Calculated properties

According to r2SCAN, Ba2SrMoO6 (P21/c, monoclinic) has a computed band gap Eg of 2.6 eV.
According to r2SCANh, Cs2AgBiCl6 double perovskite (Fm-3m, cubic) has a ΔHf of -1.6 eV per atom.
According to SevenNet-0+D3(BJ) (machine-learned potential), a two-dimensional structure of Sb2S3 (C2/m, monoclinic) (1 layer) has a cleavage energy Ecl of 0.4 J/m².
At the HSE06 level, CsPaO3 (R-3, rhombohedral) shows a computed minimum direct band gap of 5.50 eV.
According to HSE06@PBE, Sr2NH (R-3m) has a computed band gap Eg of 2.9 eV.
According to r2SCAN, ScNiRh2B (Pmma, orthorhombic) has a net magnetization of 0.0 μ_B/atom.
According to PBE0@PBE, the (110) surface of ordered PbS0.5Se0.5 (P2/m, monoclinic) (11.0 Å film) has a computed minimum direct band gap of 1.867 eV. As measured, bulk PbS0.5Se0.5 (alloy, Fm-3m) has a band gap of 0.33 eV (300 K).
At the r2SCAN level, Li3Zn (Fm-3m) shows a spectral width of the hyperbolic region of 0.00 eV, a C*ab of 23, a CIELAB L* of 97, a red–green coordinate a* of -9, a b* of 21 and a smallest eigenvalue of the plasma frequency tensor of 6.97 eV.
According to PBE, PrRu2B2 (Fddd, orthorhombic) has a ΔHf of -0.5 eV per atom.
At the r2SCAN level, BaIn2Po4 (Cccm, orthorhombic) shows a mass per unit volume of 6.88 g/cm3, an energy relative to competing phases of -33 meV/atom and a cohesive energy per atom of 3.01 eV per atom.
At the r2SCAN+D3 level, Lu2PtH2Se (R3m, rhombohedral) shows a mean atomic volume of 15 Å3/atom.
According to r2SCAN+rVV10 with independent particles and HSE06's gap, 2H-LiNbSe2 has an IPA optical dielectric constant of 12.27, a polarization anisotropy of the absorption onset of 0.33 eV, a maximum theoretical power conversion efficiency (PCE) of a solar absorber layer 500 nm thick of 14.4 % and an α at λ = 589 nm of 22.47 per μm.
At the r2SCAN level, CaGe(PO4)2 (C2/c, monoclinic) shows a ΔHf of -2.5 eV per atom.
According to PBE0, zincblende CdS (F-43m, cubic) (+2% biaxial strain in the (111) plane, other dimensions held) has a computed minimum direct band gap of 2.701 eV. As measured, unstrained CdS (sphalerite, F-43m) has a band gap of 2.42 eV (298 K).
At the PBEsol level, LiBeSb (P4/nmm) (remark: doubtful) shows a ⟨ε∞⟩ of 11.68 and a static refractive index n(0) averaged over directions of 3.418.
According to r2SCAN+rVV10, Ba2ThP2S (P-3m1) has a bulk modulus B0 of 62 GPa.
At the r2SCAN+rVV10 level, BaIn2Te4 (I-4, tetragonal) shows a mean atomic volume of 38 Å3/atom.
According to PET-OMat-S+D3(BJ) (machine-learned potential), CaZn3O4 (I-42m, tetragonal) has a mean atomic volume of 13 Å3/atom.
At the PET-OMat-S (machine-learned potential) level, antiperovskite Ti3InC (on the lattice of Ti3AlC) shows a softest optical mode frequency at q = 0 (negative if unstable) of 177.2 cm-1.
According to r2SCAN, HoCoPd6 (Fm-3m, cubic) has a mass per unit volume of 11.45 g/cm3, an energy relative to competing phases of 59 meV/atom and a DOS at the Fermi level of 0.52 per eV per atom.
At the HSE06 level, Li2GeSiO5 (Cm, monoclinic) shows a computed minimum direct band gap of 5.52 eV.
According to PBEsol, fully quasi-harmonic, LiCdBi (F-43m, cubic) has a mean linear thermal expansion coefficient at 300 K (full QHA, PBEsol) of 19.1 ppm/K.
According to r2SCAN+rVV10, Nb4O9I2 (C2/m) has a mass per unit volume of 5.06 g/cm3, an energy relative to competing phases of 30 meV/atom and a cohesive energy per atom of 6.24 eV per atom.
According to PBE, Ti2SbS (P63/mmc, hexagonal) has a mass per unit volume of 5.80 g/cm3, an energy relative to competing phases of 24 meV/atom, a cohesive energy per atom of 5.05 eV per atom and a DOS at the Fermi level of 0.61 per eV per atom.